Simulation summary

- CrFe2Ir (I-4m2): DFT-r2SCAN (remark: metallic, and in good metals electrons carry most of the heat) ratio of bulk modulus to shear modulus 2.22, longitudinal wave speed cL 5.00 km s⁻¹, transverse speed of sound 2.65 km s⁻¹, mean acoustic wave velocity 2.97 km s⁻¹, Debye temperature θD 376 K, minimum lattice thermal conductivity κ_min 1.0 W m-1 K-1
- CoGaNbRu (F-43m): DFT-r2SCAN L* 76, color coordinate a* -2, color parameter b* -5, CIELAB chroma C* 5
- monoclinic zirconium(IV) oxide, zirconium vacancy (V_Zr) diffusion, q=-4: DFT-HSE06 (remark: not checked against measurements) migration barrier for the second-shortest hop (3.44 Å) 2.99 eV
- Bi2O2(AsO4) (P21/c): DFT-HSE06 theoretical energy gap 0.00 eV
- Y-114 (Cmc21): r²SCAN+U shifted to the HSE06 gap na(589 nm) 2.21, b-axis refractive index at 589 nm 2.24, index of refraction along c at a wavelength of 589 nm 2.28
- AsBaLi (P-6m2), lithium-on-barium antisite (Li_Ba): DFT-HSE06 (remark: further charges may be stable) (+3/-1) defect level above the top of the valence band 0.04 eV, (+3/-1) defect level below the bottom of the conduction band 1.18 eV
- GeMnOSe (P4/nmm): r²SCAN+rVV10 nearest-neighbour bond length d(Ge–O) 1.69 angstrom, nearest-neighbour bond length d(Mn–O) 1.95 angstrom, nearest-neighbour bond length d(Mn–Se) 2.66 angstrom
- BeTe2Zn (Pmn21): r²SCAN+rVV10 shifted to the HSE06 gap theoretical blueshift of the absorption onset from the bandgap 0.60 eV, photon energy at which the direct absorption coefficient reaches 10 μm⁻¹ 3.79 eV, α_dir(589 nm) 0.00 per μm, ideal solar cell efficiency η (thickness L = 0.5 μm, direct absorption) 2.6 %
- AlCd2NaS4 (I-42m), keeping the AgCd2AlS4 lattice: DFT-HSE06 theoretical minimum vertical band gap 3.384 eV
- Ru2ScZr2 (Cmcm): DFT-r2SCAN L* 78, color coordinate a* 0.00, color parameter b* 4, CIELAB chroma C* 4
- Cs3MnO3 (P-1): DFT-r2SCAN TCW -170 K
- AgLaOS(102) with a Pd(100) overlayer: r²SCAN+rVV10 minimum interfacial distance 2.07 angstrom, dipole-induced potential shift at the interface 1.00 eV
- CuSe7SnTb3 (P63): DFT-r2SCAN (remark: 4f levels left out) formation energy relative to the convex hull 17 meV/atom, crystal density 6.85 g/cm³, E_form (SOC) -1.494 eV per atom [lab value: density = 7.0319 g/cm³ (hexagonal, calculated from lattice parameters)]
- As7K2Ni12 (P-6): DFT-r2SCAN average Bader volume of K 15.0 Å³, average Bader volume of Ni 12.0 Å³, average Bader volume of As 17.3 Å³
- Ca2Ir2ZnAl (Ibam): DFT-r2SCAN real part of the dielectric constant at a wavelength of 633 nm -4.9, imaginary relative permittivity (2nk) at 633 nm 23
- Li2TiMoO6 (R3): DFT-r2SCAN modulus of rigidity 56 GPa, modulus of elasticity 144 GPa
- cubic perovskite strontium manganese trioxide: DFT-r2SCAN compression modulus 191 GPa [lab value: SrMnO3 (6-layer polytype, P63/mmc): bulk modulus = 143.7 GPa (powder, synchrotron XRD in diamond anvil cell)]
- Li4TaO4 (I4/m): DFT-r2SCAN mean Bader charge on lithium atoms 0.89 e, mean Bader charge on tantalum atoms 2.30 e, mean Bader charge on oxygen atoms -1.47 e
- Al2Te5 (I4/m), n-type carriers: r²SCAN+SOC maximum S²σ/τ at 300 K 15 ×10¹⁰ W/(m K² s), maximum S²σ/τ at 600 K 40 ×10¹⁰ W/(m K² s), maximum S²σ/τ at 900 K 59 ×10¹⁰ W/(m K² s)
- Mo2PtTi (F-43m): DFT-PBEsol theoretical energy gap 0.00 eV
- La8AgAl2 (Immm): DFT-r2SCAN reflectance (λ = 450 nm) 65 %, reflectance (λ = 550 nm) 69 %, reflectance (λ = 633 nm) 67 %, reflectance (λ = 650 nm) 67 %
- Al5Nb3O12 (P-3c1): DFT-HSE06 theoretical smallest direct band-gap energy Eg,dir 2.67 eV, theoretical Eg^SOC 2.57 eV
- silver indium disulfide (Pna21), native sulfur interstitial (S_i): DD-RSH-CAM (+1/0) defect level above the top of the valence band 0.60 eV, (+1/0) defect level below the bottom of the conduction band 1.52 eV
- AgLuTe2 (P-3m1): DFT-HSE06 cell volume per atom 28.2 A^3/atom